First-principles data

Within DFT-r2SCAN, double perovskite Sr₂DyNbO₆ (remark: 4f levels left out) is found to have a bandgap pressure coefficient αP of 15.0 meV/GPa, a calculated volume deformation potential of the band gap aV of -2.25 eV, a calculated change in the smallest direct energy gap per unit volumetric strain of -2.84 eV and a modulus of hydrostatic compression of 150 GPa.
Within DFT-r2SCAN, the bismuth tantalum oxide BiTa₇O₁₉ (space group P6̄c2, No. 188) is found to have a bandgap pressure coefficient αP of 8.1 meV/GPa, a calculated volume deformation potential of the band gap aV of -1.63 eV, a calculated change in the smallest direct energy gap per unit volumetric strain of -2.17 eV and a modulus of hydrostatic compression of 200 GPa.
the rubidium silver vanadium selenide Rb₂AgVSe₄ (space group Fddd, No. 70) was studied in r2SCAN+rVV10, where its bandgap pressure coefficient αP equals -1.4 meV/GPa, its calculated volume deformation potential of the band gap aV equals 0.03 eV, its calculated change in the smallest direct energy gap per unit volumetric strain equals 0.10 eV and its modulus of hydrostatic compression equals 19.1 GPa.
6H-perovskite Ba₃CaSb₂O₉ was studied in DFT-r2SCAN, where its bandgap pressure coefficient αP equals 68.8 meV/GPa, its calculated volume deformation potential of the band gap aV equals -7.01 eV, its calculated change in the smallest direct energy gap per unit volumetric strain equals -7.01 eV and its modulus of hydrostatic compression equals 102 GPa.
Na2Se2O7 (space group P-1) was studied in DFT-r2SCAN, where its bandgap pressure coefficient αP equals 25.8 meV/GPa, its calculated volume deformation potential of the band gap aV equals -0.74 eV, its calculated change in the smallest direct energy gap per unit volumetric strain equals -1.43 eV and its modulus of hydrostatic compression equals 28.7 GPa.
Within DFT-r2SCAN, sulvanite-type Cu₃VSe₄ is found to have a bandgap pressure coefficient αP of 8.0 meV/GPa, a calculated volume deformation potential of the band gap aV of -0.32 eV, a calculated change in the smallest direct energy gap per unit volumetric strain of -0.82 eV and a modulus of hydrostatic compression of 39.6 GPa.
Within DFT-r2SCAN, Na2AsH (space group I4mm) is found to have a bandgap pressure coefficient αP of 106 meV/GPa, a calculated volume deformation potential of the band gap aV of -2.22 eV, a calculated change in the smallest direct energy gap per unit volumetric strain of -2.22 eV and a modulus of hydrostatic compression of 21.0 GPa.
In2P2O7 (space group P21/c) was studied in DFT-r2SCAN, where its bandgap pressure coefficient αP equals -53.9 meV/GPa, its calculated volume deformation potential of the band gap aV equals 2.71 eV, its calculated change in the smallest direct energy gap per unit volumetric strain equals 2.69 eV and its modulus of hydrostatic compression equals 50.3 GPa.
Within r2SCAN+U, the iron scandium oxide FeScO₃ (space group P6₃/mmc, No. 194) is found to have a bandgap pressure coefficient αP of -4.5 meV/GPa, a calculated volume deformation potential of the band gap aV of 0.87 eV, a calculated change in the smallest direct energy gap per unit volumetric strain of 0.97 eV, a d ln μ/d ln V of the magnetic moment μ of 0.11 and a modulus of hydrostatic compression of 192 GPa.
the vanadium fluoride VF₂ (space group P4₂/mnm, No. 136) was studied in r2SCAN+U, where its bandgap pressure coefficient αP equals -0.9 meV/GPa, its calculated volume deformation potential of the band gap aV equals 0.10 eV, its calculated change in the smallest direct energy gap per unit volumetric strain equals -0.03 eV, its d ln μ/d ln V of the magnetic moment μ equals 0.07 and its modulus of hydrostatic compression equals 106 GPa.
pyrochlore Sm₂Ti₂O₇ was studied in DFT-r2SCAN (remark: 4f levels left out), where its bandgap pressure coefficient αP equals 14.8 meV/GPa, its calculated volume deformation potential of the band gap aV equals -3.01 eV, its calculated change in the smallest direct energy gap per unit volumetric strain equals -2.46 eV and its modulus of hydrostatic compression equals 202 GPa. In the lab, it shows a bulk modulus of 185.4 GPa (pyrochlore, single crystal, single-crystal high-pressure XRD).
WO₂Cl₂ (space group Pmc2₁, No. 26) was studied in r2SCAN+rVV10, where its bandgap pressure coefficient αP equals -118 meV/GPa, its calculated volume deformation potential of the band gap aV equals 2.22 eV, its calculated change in the smallest direct energy gap per unit volumetric strain equals 2.29 eV and its modulus of hydrostatic compression equals 18.8 GPa.